Simulation summary

crystal; symmetry; system; experimental value; functional; remark; result
rutile OsO2; -; under biaxial strain of -4.5% in the (110) plane; unstrained OsO2 (P42/mnm): volume = 10.75 Å³/atom (diffraction); PBE; -; volume per atom 10 Å3/atom
monoclinic MnNiCl2I2; No. 8; isolated sheet, 2L; -; rev-vdW-DF2; -; cleavage energy 0.2 J/m^2
rhombohedral CaCP2; No. 166; -; -; PBE; doubtful: it includes the strain energy of another functional's geometry; formation enthalpy -0.1 eV atom⁻¹
Mo; Im-3m; -; volume = 15.59 Å³/atom (diffraction); PET-OMAD-S (machine-learned potential); -; volume per atom 15 Å3/atom
brucite MgH2O2; -; isolated sheet, 1 ML; -; rev-vdW-DF2; -; cleavage energy 0.5 J/m^2
BaHo2O4; Pnma; -; -; r2SCAN; 4f moments left out; total magnetic moment per atom 0.0 μ_B/atom
half-Heusler TiPdGe; -; pressurized to 10 GPa; -; PET-OMat-S+D3(BJ) (machine-learned potential); -; "mean κ_lat (T = 300 K) 33.14 W m-1 K-1; mean κ_lat of the monoisotopic crystal at room temperature 35.33 W m-1 K-1"
α-GaPO4; -; pressurized to 4 GPa; GaPO4 (P3121) at ambient pressure: band gap = 7.1 eV; HSEsol; -; calculated bandgap 6.9 eV